Calculated properties

Formula; Space group; Case; Theory; Remark; Result; lab value
monoclinic Nd₂MgPtO₆; #14; -; r²SCAN, Reuss's bound at 300 K; -; Reuss bulk modulus at 300 K by r2SCAN 162.4 GPa; -
tetragonal AuInSn; #107; -; DFT (PBE); -; computed band gap 0.00 eV; -
AuCu3-type LaPd₃; -; under biaxial strain of -1.2% in the (001) plane; DFT (PBE); doubtful; density of states within about 0.2 eV of the Fermi level 0.245 states/eV per atom; -
tetragonal sodium orthothiosilicate; #114; -; r²SCAN+rVV10; -; formation energy -1.26 eV/atom; -
orthorhombic MnMo₂O₄; #63; -; r²SCAN+U; -; magnetic moment 0.00 μB/atom; -
monoclinic KSb₂; #12; -; r²SCAN+rVV10; -; volume 37.6 Å³/atom; -
cubic Cs₂HgPdF₆; #225; -; hybrid DFT (HSE06); -; volume 18.3 Å³/atom; -
orthorhombic Al₂NP; #26; -; DFT (PBEsol); doubtful; static dielectric constant 12.4; -
NaInF4; P2/c; -; DFT (r2SCAN); -; density 4.27 g/cm³; -
α-cristobalite-like carbon dioxide; -; (100)-oriented surface, thickness t = 8.1 Å; SCAN; -; surface ionization energy 8.75 eV; -
perovskite KMgF3; Pm-3m; -; hybrid DFT (HSE06); -; computed band gap 9.54 eV; -
TiSiC2; P3m1; +0.75% uniaxial strain along [11-20]; DFT (PBEsol); -; "hole mass (harmonic mean over directions) 0.327 m_e; shear modulus (Hill average) 77.59 GPa; Young's modulus (Hill average) 202.9 GPa; energy relative to the unstrained cell 0.464 meV/atom; uniaxial stress, positive in tension 1.761 GPa"; -
GaSeBr; P3m1; -; r²SCAN+rVV10; -; electron effective mass 0.19 m_e; -
orthorhombic Nb₂S₃Te; #44; -; PBE+D3(BJ); -; volume 20.6 Å³/atom; -
trirutile CrTa₂O₆; #136; -; DFT (PBE); -; "largest atomic moment 2.68 μB; magnetisation 0.00 T; size of the spin polarisation at Fermi level 0.0 %; lead of parallel spins over the best other order -27 meV per magnetic atom"; -
hexagonal TaPtSi; #189; -; DFT (r2SCAN); -; formation energy -0.71 eV/atom; -
monoclinic BBO; #14; -; DFT (r2SCAN); -; magnetic moment 0.00 μB/atom; -
rhombohedral Ca₂TiSnO₆; #146; -; hybrid DFT (HSE06); doubtful: it includes the strain energy of another functional's geometry; energy of mixing from CaTiO3 and CaSnO3 in the R-3 structure 26.10 meV/atom; -
wurtzite cadmium telluride; #186; pressure: 6 GPa; DFT (PBEsol); without LO-TO splitting; highest zone-center phonon 176 cm-1; CdTe (F-43m) at ambient pressure: highest zone-centre phonon = 141 cm⁻¹ (Raman scattering)
orthorhombic Li₂ZnO₂; #16; -; DFT (r2SCAN); -; magnetic moment 0.00 μB/atom; -
zinc-blende gallium phosphide; -; -; PET-OMAD-S (machine-learned potential); -; volume 20.1 Å³/atom; volume = 20.24 Å³/atom (diffraction)
monoclinic Cs₂KSc₃Hf₂S₁₀; #8; -; r²SCAN+rVV10; -; "lowest optical vibration at Γ 19 cm⁻¹; highest vibration at Γ, with the longitudinal shift 370 cm⁻¹"; -
2H-WS2; P63/mmc; sheet, 4 layers; DFT (LDA); -; cleavage energy 0.33 J/m2; -
monoclinic nickel oxyhydroxide; #8; -; r²SCAN+rVV10; -; "density 4.74 g/cm³; energy above competing phases 38 meV/atom; cohesive energy 4.32 eV/atom; states at Fermi level 0.07 per eV per atom"; NiO(OH) (β): density = 4.68 g/cm³